{"formula": "KO3Br", "sg": "R3m, No. 160", "case": "(0001) plane strained biaxially by +1.2%", "xc": "GLLB-SC", "theoretical E_g (direct) [eV]": 5.852}
{"formula": "indium monophosphide", "sg": "P6_3mc, No. 186", "case": "in the unit cell of InAs", "xc": "DFT-HSE06", "theoretical E_g (direct) [eV]": 0.558, "measured": "InP (P63mc): band gap = 1.42 eV (nanostructure, 300 K, photoluminescence)"}
{"formula": "WSnO5", "sg": "Pm, No. 6", "case": "at p = 16 GPa", "xc": "GW (G₀W₀@PBE)", "theoretical E_g (direct) [eV]": 2.125}
{"formula": "silicon(IV) oxide", "sg": "Ama2, No. 40", "case": "(100)-plane biaxial strain: +2%, cell clamped out of plane", "xc": "HSE06@PBE", "theoretical E_g (direct) [eV]": 7.377, "measured": "unstrained SiO2 (P42/mnm): optical gap = 8.75 eV (single crystal, 290 K, optical absorption threshold)"}